revPBE+D3 run on CsCeCdSe3 in Cmcm finished: volume = 32 Å³/atom; vs experimental value: volume = 32.91 Å³/atom (153 K, diffraction)
PET-OMAD-S+D3(BJ) (machine-learned potential) run on orthorhombic GaSCl in Amm2, +1.5% biaxial strain in the (001) plane (remark: doubtful: it relaxed to a cell whose proportions differ from the given one's by over 8%) finished: volume = 24 Å³/atom
r2SCAN run on orthorhombic TiV5GaSb in Pmm2 finished: volume = 15 Å³/atom
r2SCAN run on cubic TaNbCr4 in F-43m finished: volume = 14 Å³/atom
r2SCAN run on orthorhombic La2AlSi2 in Pbam finished: volume = 24 Å³/atom
r2SCAN run on IrPt in R-3m finished: volume = 15 Å³/atom
r2SCAN+rVV10 run on rhombohedral AgSb2TeSe3 in R-3m finished: volume = 29 Å³/atom
r2SCAN run on triclinic Sr3Si2B6O16 in P-1 finished: volume = 11 Å³/atom
PBEsol run on cubic MgTe in F-43m, -2% uniaxial strain along [110] finished: volume = 33 Å³/atom; vs experimental value: unstrained MgTe (P63mc): volume = 33.00 Å³/atom (diffraction)
r2SCAN run on tetragonal BeO in P4_2/mnm finished: volume = 7 Å³/atom; vs experimental value: volume = 6.97 Å³/atom (diffraction)
r2SCAN+rVV10 run on Ba2PmPaS6 in P21/c finished: volume = 28 Å³/atom
HSE06 run on TiNiAl6 in C2, -0.8% uniaxial strain along [100] finished: volume = 15 Å³/atom
r2SCAN+rVV10 run on rhombohedral Y2ZrGeSe6 in R-3m finished: volume = 26 Å³/atom
r2SCAN run on rhombohedral Sn7Si5C2 in R3m finished: volume = 23 Å³/atom
PET-OMat-S (machine-learned potential) run on tetragonal HfPd6In in P4/mmm finished: volume = 16 Å³/atom
r2SCAN+rVV10 run on Pt2Te3 in R-3m finished: volume = 29 Å³/atom
r2SCAN run on tetragonal CaAu2Ga6 in P4/mmm finished: volume = 19 Å³/atom
LDA run on Sc2S in I4/mmm finished: volume = 16 Å³/atom
r2SCAN run on tetragonal HoNi2Si2 in I4/mmm finished: volume = 15 Å³/atom; vs experimental value: volume = 14.77 Å³/atom (diffraction)
PBEsol run on trigonal Ta2NbSiC4 in P3m1 finished: volume = 13 Å³/atom
r2SCAN+rVV10 run on triclinic C11H13ON4Cl in P1 finished: volume = 9 Å³/atom; vs experimental value: volume = 9.87 Å³/atom (293 K, diffraction)
r2SCAN run on orthorhombic Al2Te3 in Imm2 finished: volume = 33 Å³/atom
rev-vdW-DF2 run on triclinic C3Te8 in P-1 finished: volume = 29 Å³/atom
r2SCAN+rVV10 run on monoclinic Ta2MoSe6 in C2/m finished: volume = 22 Å³/atom
r2SCAN run on orthorhombic Ba3Pd2Zn2 in Immm finished: volume = 30 Å³/atom
r2SCAN run on orthorhombic BaMgHF3 in Cmcm finished: volume = 14 Å³/atom
r2SCAN run on monoclinic Ba3SrAg4Se6 in Cm finished: volume = 28 Å³/atom
r2SCAN+rVV10 run on trigonal Y3Sb2Te in P-3m1 finished: volume = 29 Å³/atom
r2SCAN run on orthorhombic Y4ZnGa3 in Pmm2 finished: volume = 24 Å³/atom
r2SCAN+U run on BiCoPtO6 in P-31c finished: volume = 11 Å³/atom
PBEsol run on orthorhombic Ge7C in Pmm2 finished: volume = 20 Å³/atom